First-principles data

CsCl-type ILi
functional: SCAN
cell volume per atom: 29 A^3/atom
observed: ILi (Fm-3m): volume 27.00 Å³/atom (diffraction)

NaS2Y in R-3m
functional: PBEsol
elastic tensor component C44: 26.81 GPa
ν (Hill average): 0.232
longitudinal wave velocity of the polycrystalline aggregate: 5.253 km s⁻¹
vt (polycrystal): 3.104 km s⁻¹
Debye temperature from elastic wave velocities: 364.9 K